DFT results

crystal  space group  system  functional  remark  result  measured
monoclinic ScAg3As2O8  C2/m  -  MACE-MPA-0 (machine-learned potential)  -  lowest q = 0 optical phonon frequency ν_opt (minus sign if imaginary) -42.49 1/cm  -
triclinic C11H13CrNO5S  P-1  -  r²SCAN+rVV10  -  enthalpy of formation -0.31 eV per atom  -
cubic CrV4Se8  F-43m  -  r2SCAN  -  net magnetization 0.77 μ_B/atom  -
triclinic Ba12Lu22AgScO48  P1  -  HSE06  -  computed band gap in the presence of spin-orbit coupling 1.71 eV  -
monoclinic LaAl3O6  C2/c  mobile electrons  r²SCAN + spin-orbit coupling  -  Seebeck coefficient at 900 K and a carrier concentration of 1e+18 cm⁻³ -543 μV K⁻¹; Seebeck coefficient at 900 K and a carrier concentration of 1e+19 cm⁻³ -346 μV K⁻¹; Seebeck coefficient at 900 K and a carrier concentration of 1e+20 cm⁻³ -163 μV K⁻¹  -
triclinic Fe10O11F9  P1  -  r²SCAN+U  -  ΔE_hull 38 meV atom⁻¹; crystallographic density Dx 4.60 g/cm3  -
orthorhombic Ca5TaN5  Pbcm  T/K = 600  r2SCAN  -  lattice thermal conductivity along the a axis 2.1 W m⁻¹ K⁻¹; lattice thermal conductivity κl in the b direction 2.1 W m⁻¹ K⁻¹; phonon thermal conductivity parallel to c 2.7 W m⁻¹ K⁻¹  -
tetragonal Ce2MgNi2  P4/mbm  -  r2SCAN  -  enthalpy of formation -0.25 eV per atom  -
trigonal Cr2N  P-31m  dilute Al impurity  r2SCAN  it replaces Cr; with a chemical potential of 0.0 eV for the replaced atom  solution energy referenced to the solute's elemental chemical potential 0.11 eV  -
monoclinic Li5NbO5  C2/m  -  HSE06  -  computed band gap 4.63 eV  -
Pm-3m ScAl3(100)/F-43m BP(100) interface  -  -  r²SCAN+rVV10 with HSE06 band edges  this method failed a lab check: a barrier's change between two metals on one substrate  Schottky barrier Φn 1.27 eV; Schottky barrier Φp 0.683 eV  -
monoclinic MgZrS3  P21/m  -  r2SCAN  -  ΔE_hull 46 meV atom⁻¹; E_coh per atom 4.95 eV per atom; crystallographic density Dx 3.27 g/cm3  -
rhombohedral Al7P5As2  R3m  -  HSE06  -  computed band gap 1.93 eV  -
MgCoP  Pnma  -  r2SCAN  -  maximum spin moment within an atomic sphere 0.53 μ_B; mean spin splitting ⟨ΔEs⟩ of the filled bands (topmost 1 eV) 0.060 eV; average spin splitting in the lowest 1 eV of unoccupied states 0.053 eV; largest transport spin polarization 5 %; relative energy of the lowest-lying non-altermagnetic spin structure (lowest altermagnet taken as zero) 3.0 meV per magnetic atom  -
monoclinic Ba3(O2)4  C2/m  -  r2SCAN  -  energy above the convex hull of competing phases 44 meV atom⁻¹  -
monoclinic Na2NpO2Br4  C2/m  -  r²SCAN+rVV10  -  V/N 25.4 Å3/atom  -
SrCa5O6  C2/m  -  HISS  -  computed direct gap Eg,dir 6.348 eV  -
tetragonal W3NiRh4  I4/mmm  -  r2SCAN  -  N(EF) including spin-orbit coupling 0.64 per eV per atom; cohesive energy per atom with spin-orbit coupling (SOC) 6.19 eV per atom  -
rhombohedral TlBiS2  R-3m  -  BLYP  -  unit cell dimension a 4.259 Å; c-axis lattice parameter 22.881 Å  a = 4.104, c = 21.93 Å (X-ray diffraction)
monoclinic Na3SiTe3  P21/c  -  r²SCAN+rVV10 shifted to the HSE06 gap  -  computed optical absorption onset relative to Eg 0.12 eV; direct absorption edge (α = 10 μm⁻¹) 3.12 eV; direct contribution to the absorption coefficient at 589 nm 0.00 per μm; ideal solar cell efficiency for a 0.5 μm thick absorber with direct absorption only 6.7 %  -
orthorhombic Sn2AsP  Amm2  -  r2SCAN  -  lightness in the CIE L*a*b* color space 80; CIELAB a* -2; CIE b* -7; chroma C* 7  -
orthorhombic HfTaMo  Imma  -  r2SCAN  -  V/N 18.8 Å3/atom  -
orthorhombic ScSeCl  Pmmn  freestanding sheet, layer count 1  G0W0+BSE  -  ground-state direct-exciton binding energy 0.792 eV  -
Ba2ZrTiS6  R-3m  -  r2SCAN  has imaginary modes; without LO-TO splitting  maximum zone-center phonon frequency (no LO-TO splitting) 455 1/cm  -